Calculated properties

Crystal & Space group & expt. & Functional & Result \\
\hline
Ca$_2$Ni$_2$Rh & Immm, no. 71 & - & r2SCAN & electron–phonon coupling constant λ 0.14; Σλ_ν/λ for the three lowest phonon branches (ν = 1–3) 32 %; T$_c$ 0.00 K; T$_c$^aniso 0.00 K; electronic heat capacity coefficient renormalised by electron-phonon coupling 5.2 mJ/(K² mol of formula units); total density of states at E$_F$ (spin up + spin down) 0.39 per eV per atom \\
Y$_4$Co$_3$Ga$_{16}$ & P4/mmm, no. 123 & - & r2SCAN & electron–phonon coupling constant λ 0.16; Σλ_ν/λ for the three lowest phonon branches (ν = 1–3) 8 %; T$_c$ 0.00 K; T$_c$^aniso 0.00 K; electronic heat capacity coefficient renormalised by electron-phonon coupling 9.4 mJ/(K² mol of formula units); total density of states at E$_F$ (spin up + spin down) 0.15 per eV per atom \\
ThRuSi$_3$ & I4mm, no. 107 & - & r2SCAN & electron–phonon coupling constant λ 0.37; Σλ_ν/λ for the three lowest phonon branches (ν = 1–3) 19 %; T$_c$ 0.17 K; T$_c$^aniso 0.21 K; McMillan T$_c$ 0.21 K; superconducting transition temperature from the Allen–Dynes formula 0.21 K \\
FePd6Cu & P4/mmm & - & PBEsol & electron-phonon coupling strength in the minority spin channel 0.33; λ$_{tr}$ (minority spin) 0.36 \\
ZrNi$_2$Si$_2$ & I4/mmm, no. 139 & - & r2SCAN & electron–phonon coupling constant λ 0.30; Σλ_ν/λ for the three lowest phonon branches (ν = 1–3) 34 %; T$_c$ 0.00 K; T$_c$^aniso 0.00 K; electronic heat capacity coefficient renormalised by electron-phonon coupling 7.7 mJ/(K² mol of formula units); total density of states at E$_F$ (spin up + spin down) 0.51 per eV per atom \\
EuCu$_5$ & P6/mmm, no. 191 & - & PBEsol & electron-phonon coupling strength in the minority spin channel 0.32; λ$_{tr}$ (minority spin) 0.34 \\
Ti$_2$Ta$_2$In & I4/mmm, no. 139 & - & PBEsol + SOC & electron–phonon coupling constant λ 0.51; Σλ_ν/λ for the three lowest phonon branches (ν = 1–3) 33 %; T$_c$ 1.2 K; T$_c$^aniso 1.3 K; McMillan T$_c$ 1.4 K; superconducting transition temperature from the Allen–Dynes formula 1.4 K \\
Zr$_5$Rh$_3$ & P6$_3$/mcm, no. 193 & - & r2SCAN & electron–phonon coupling constant λ 1.24; Σλ_ν/λ for the three lowest phonon branches (ν = 1–3) 38 %; T$_c$ 7.6 K; T$_c$^aniso 7.9 K; McMillan T$_c$ 7.5 K; superconducting transition temperature from the Allen–Dynes formula 8.2 K \\
ZrNi4Zn & F-43m & - & r2SCAN & electron–phonon coupling constant λ 0.24; Σλ_ν/λ for the three lowest phonon branches (ν = 1–3) 33 %; T$_c$ 0.00 K; T$_c$^aniso 0.00 K; electronic heat capacity coefficient renormalised by electron-phonon coupling 9.8 mJ/(K² mol of formula units); total density of states at E$_F$ (spin up + spin down) 0.55 per eV per atom \\
Hf$_3$AlN & Cmcm, no. 63 & - & r2SCAN & electron–phonon coupling constant λ 0.39; Σλ_ν/λ for the three lowest phonon branches (ν = 1–3) 17 %; T$_c$ 0.29 K; T$_c$^aniso 0.31 K; McMillan T$_c$ 0.33 K; superconducting transition temperature from the Allen–Dynes formula 0.33 K \\
Ba$_3$Ge$_5$ & Cmcm, no. 63 & - & r2SCAN & electron–phonon coupling constant λ 0.49; Σλ_ν/λ for the three lowest phonon branches (ν = 1–3) 6 %; T$_c$ 0.83 K; T$_c$^aniso 0.88 K; McMillan T$_c$ 0.93 K; superconducting transition temperature from the Allen–Dynes formula 0.95 K \\
BaRh$_3$Ga$_2$ & P6/mmm, no. 191 & - & r2SCAN & electron–phonon coupling constant λ 0.36; Σλ_ν/λ for the three lowest phonon branches (ν = 1–3) 28 %; T$_c$ 0.10 K; T$_c$^aniso 0.34 K; McMillan T$_c$ 0.12 K; superconducting transition temperature from the Allen–Dynes formula 0.12 K \\
tetragonal tin monophosphide & - & SnP (Fm-3m): superconducting temperature 2.8 K & PBEsol + SOC & electron–phonon coupling constant λ 0.36; Σλ_ν/λ for the three lowest phonon branches (ν = 1–3) 46 %; T$_c$ 0.11 K; T$_c$^aniso 0.15 K; McMillan T$_c$ 0.14 K; superconducting transition temperature from the Allen–Dynes formula 0.14 K \\
Sc$_2$PtAuGe$_2$ & P3m1, no. 156 & - & r2SCAN & electron–phonon coupling constant λ 0.29; Σλ_ν/λ for the three lowest phonon branches (ν = 1–3) 33 %; T$_c$ 0.00 K; T$_c$^aniso 0.00 K; electronic heat capacity coefficient renormalised by electron-phonon coupling 5.2 mJ/(K² mol of formula units); total density of states at E$_F$ (spin up + spin down) 0.28 per eV per atom \\
Ti$_8$C$_5$ & R-3m, no. 166 & - & r2SCAN & electron–phonon coupling constant λ 0.18; Σλ_ν/λ for the three lowest phonon branches (ν = 1–3) 10 %; T$_c$ 0.00 K; T$_c$^aniso 0.00 K; electronic heat capacity coefficient renormalised by electron-phonon coupling 11 mJ/(K² mol of formula units); total density of states at E$_F$ (spin up + spin down) 0.30 per eV per atom \\
Heusler Rh2CuSn & Fm-3m & - & r2SCAN & electron–phonon coupling constant λ 0.10; Σλ_ν/λ for the three lowest phonon branches (ν = 1–3) 54 %; T$_c$ 0.00 K; T$_c$^aniso 0.00 K; electronic heat capacity coefficient renormalised by electron-phonon coupling 4.2 mJ/(K² mol of formula units); total density of states at E$_F$ (spin up + spin down) 0.40 per eV per atom \\
CrZn8 & I4/mmm & - & PBEsol & electron-phonon coupling strength in the minority spin channel 0.39; λ$_{tr}$ (minority spin) 0.36 \\
ZrCu2Zn & Fm-3m & - & r2SCAN & electron–phonon coupling constant λ 0.34; Σλ_ν/λ for the three lowest phonon branches (ν = 1–3) 65 %; T$_c$ 0.00 K; T$_c$^aniso 0.00 K; electronic heat capacity coefficient renormalised by electron-phonon coupling 3.9 mJ/(K² mol of formula units); total density of states at E$_F$ (spin up + spin down) 0.31 per eV per atom \\
Sr$_2$Ir & Fm-3m, no. 225 & - & PBEsol + SOC & electron–phonon coupling constant λ 0.39; Σλ_ν/λ for the three lowest phonon branches (ν = 1–3) 65 %; T$_c$ 0.13 K; T$_c$^aniso 0.14 K; McMillan T$_c$ 0.15 K; superconducting transition temperature from the Allen–Dynes formula 0.15 K \\
La3MgIn2 & P-3m1 & - & r2SCAN & electron–phonon coupling constant λ 0.46; Σλ_ν/λ for the three lowest phonon branches (ν = 1–3) 27 %; T$_c$ 0.31 K; T$_c$^aniso 0.35 K; McMillan T$_c$ 0.38 K; superconducting transition temperature from the Allen–Dynes formula 0.39 K \\
HfTa2C3 & Immm & - & PBEsol + SOC & electron–phonon coupling constant λ 0.59; Σλ_ν/λ for the three lowest phonon branches (ν = 1–3) 31 %; T$_c$ 3.9 K; T$_c$^aniso 4.0 K; McMillan T$_c$ 4.8 K; superconducting transition temperature from the Allen–Dynes formula 4.9 K \\
GdNi$_2$B$_2$C (gadolinium nickel borocarbide) & I4/mmm, no. 139 & - & PBEsol & electron-phonon coupling strength in the minority spin channel 0.47; λ$_{tr}$ (minority spin) 0.56 \\
ZrTa$_2$Al$_4$ & I4/mmm, no. 139 & - & PBEsol + SOC & electron–phonon coupling constant λ 0.14; Σλ_ν/λ for the three lowest phonon branches (ν = 1–3) 28 %; T$_c$ 0.00 K; T$_c$^aniso 0.00 K; electronic heat capacity coefficient renormalised by electron-phonon coupling 3.8 mJ/(K² mol of formula units); total density of states at E$_F$ (spin up + spin down) 0.20 per eV per atom \\
HfCu$_2$P$_2$ & P-3m1, no. 164 & - & PBEsol + SOC & electron–phonon coupling constant λ 0.14; Σλ_ν/λ for the three lowest phonon branches (ν = 1–3) 22 %; T$_c$ 0.00 K; T$_c$^aniso 0.00 K; electronic heat capacity coefficient renormalised by electron-phonon coupling 1.6 mJ/(K² mol of formula units); total density of states at E$_F$ (spin up + spin down) 0.12 per eV per atom \\